Simulation summary

Sr2In2O5 (No. 12) | DFT (r2SCAN) | shear modulus G: 51.1 GPa | modulus of elasticity in tension: 135 GPa | Poisson's coefficient ν: 0.32 | theoretical density: 6.04 g cm⁻³ | bulk modulus under hydrostatic loading: 124 GPa | AU: 1.1
ScPd (No. 221) | revPBE+D3 | mean atomic volume: 17.1 Å³ per atom; vs experiment: volume 17.69 Å³/atom (diffraction)
interface between amorphous La0.5Ta0.5O1.22N0.52 and 4H-SiC | r2SCAN with hybrid band edges (remark: a learned potential made the glass; this method failed a lab check: barrier for electrons) | electron tunneling barrier: 0.088 eV
CaAu8Sn3 (No. 160) | DFT (r2SCAN) | resistivity–mean free path product along the worst axis: 29.2 ×10⁻¹⁶ Ω m²
NaPuTeSe (R3m) | r2SCAN+rVV10 | effective density of states in the valence band at 300 K: 2.2e+19 per cm³ | energy offset ΔE to the next same-spin valence band: 0.08 eV | magnitude of the VBM offset between spin channels: 0.89 eV
Mg2BN2Cl (No. 15), in the unit cell of Mg2BN2Br | hybrid DFT (HSE06) | lowest optical-branch frequency at the BZ center (negative for an imaginary mode): 67.00 1/cm
Y3Pd4 (No. 148), neutral Y vacancy (V(Y)), in the yttrium-rich limit | DFT (r2SCAN) | defect formation energy: 3.09 eV
MgTiRhPt (No. 216) | DFT (r2SCAN) | intensity reflection coefficient at 450 nm: 48 % | intensity reflection coefficient at 550 nm: 46 % | intensity reflection coefficient at 633 nm: 46 % | intensity reflection coefficient at 650 nm: 46 %
BaCaMgIn (No. 216) | DFT (r2SCAN) | mean atomic volume: 34.4 Å³ per atom
KWO3 (No. 201) | DFT (r2SCAN) | shear modulus G: 61 GPa | modulus of elasticity in tension: 154 GPa
NbIr3 deposited on Ge(110) | r2SCAN with HSE06 band edges (remark: this method failed its lab check) | Schottky barrier Φn: 0.51 eV | Schottky barrier Φp: 0.14 eV
HgIn2Se4 (No. 121) | r2SCAN+rVV10 | mean atomic volume: 28.3 Å³ per atom; vs experiment: HgIn2Se4 (I-4): volume 28.00 Å³/atom (diffraction)
β-cristobalite-type GeO2 (No. 122), +1.2% axial strain in the [001] direction | DFT (r2SCAN) | energy difference ΔE with respect to the unstrained lattice: 0.221 meV per atom | uniaxial stress σ (positive in tension): 0.379 GPa
HfVGa (No. 74) | r2SCAN + SOC | V orbital magnetic moment (spin quantization axis along b): -0.063 μ_B
Mg3Au2Al5 (No. 12) | DFT (r2SCAN) | theoretical density: 5.44 g cm⁻³ | decomposition energy ΔEd (compound minus competing phases): 28 meV per atom | cohesive energy (E_coh): 3.29 eV per atom | D(EF): 0.24 per eV per atom
Sr3PbO4 (No. 38) | r2SCAN+rVV10 | theoretical density: 6.455 g cm⁻³ | average distance from each atom to its closest neighbor: 2.452 Å | lattice parameter along the a axis: 5.121 Å | unit-cell parameter b: 7.377 Å | c-axis lattice parameter: 7.274 Å | avg. distance from Pb to its 4 NNs: 2.417 Å